Calculated properties

compound; symmetry; case; functional; V/N [Å^3/atom]; experimental value
MnAs₂; C2/m, no. 12; -; r2SCAN; 17.0; -
Ga₂AlNAs₂; I4̄m2, no. 119; -; PBE; 19.3; -
Pd6Sn2As; P-62m; -; r2SCAN; 16.5; -
LiAlVF6; P312; -; r2SCAN+U; 10.1; -
ordered Ga₀.₅Sc₀.₅N; P3m1, no. 156; -; PET-OMAD-S (machine-learned potential); 12.8; -
Ba2TcO4; I4/mmm; -; r2SCAN; 15.5; -
Hf4Si3GeS4; I-42m; -; LDA; 16.0; -
anatase (TiO₂); -; -; LDA; 11.0; volume = 11.37 Å³/atom (298 K, diffraction)
BN; Fmm2; -; GFN1-xTB (tight binding); 9.3; BN (F-43m): volume = 5.91 Å³/atom (diffraction)
cubic Laves phase ZrZn₂; -; -1% strain applied along the [001] axis; PBEsol; 16.0; unstrained ZrZn2 (Fd-3m): volume = 16.86 Å³/atom (diffraction)
La₃PbB; Pm3̄m, no. 221; -; r2SCAN; 30.6; -
Y₂HfO₅; C2/m, no. 12; -; HSE06; 13.6; -
KLiCd3S4; R3m; -; HSEsol; 23.5; -
Ge; -; -; SCAN; 22.7; volume = 22.64 Å³/atom (298 K, diffraction)
WMoN2; P63/mmc; no spin; r2SCAN; 10.1; -
rock-salt TiC; -; -; PBEsol; 9.9; volume = 10.13 Å³/atom (diffraction)